In the laboratory, DyNiBi (F-43m, of the Dy moments, by magnetic measurements, on a polycrystal, for Dy) shows a Néel temperature of 3 K.

In the laboratory, Ce2O3 (P-3m1, by heat capacity, on a polycrystal) shows a Néel temperature of 6.2 K.

According to lab measurements, Pu2O3 (P-3m1) has a Néel temperature of 19 K.